Computed values

LDA run on rock-salt CaTe (Fm-3m), at 0.5 GPa finished: computed band gap = 1.23 eV; vs experiment: CaTe (Fm-3m) at ambient pressure: optical gap = 4.1 eV